Simulation summary

Task: estimate the DFT (PBEsol) result for cubic boron nitride.
Answer: C44 456.2 GPa, Poisson's ratio (Voigt–Reuss–Hill average) 0.123, Vickers hardness predicted by an empirical model 58.62 GPa, longitudinal wave velocity of the polycrystalline aggregate 16.04 km s⁻¹, polycrystalline transverse sound velocity 10.52 km s⁻¹ and Debye temperature derived from elastic moduli 1901 K
Experiment gives it a C44 of 480 GPa (cubic), a Poisson's ratio of 0.12 (single crystal, dense-aggregate value from single-crystal elastic constants), a Vickers hardness of 45 GPa (cubic, 298 K), a longitudinal speed of sound of 16420 m/s, or 16.42 km/s (zincblende, orientational average, from measured elastic moduli), a transverse speed of sound of 10780 m/s (zincblende, orientational average, from measured elastic moduli) and a Debye temperature of 1700 K (zincblende, derived from infrared spectrum, infrared spectroscopy).

Task: estimate the SCAN result for aluminum antimonide (-1.5% [001] uniaxial strain).
Answer: atomic volume 29 Å³/atom
Experiment gives unstrained AlSb (F-43m) a volume of 28.86 Å³/atom (diffraction).

Q: What does vdW-DF3-opt2 give for iridium trioxide (No. 63)?
A: The mass per unit volume is 8.30 g/cc, the formation energy with respect to competing phases is 170 meV per atom and the DOS at the Fermi level is 0.88 per eV per atom.

Q: What does r2SCAN+rVV10 give for Li2Sr2BN3 (R-3m)?
A: The mass per unit volume is 3.54 g/cc and the cohesive energy is 4.42 eV per atom.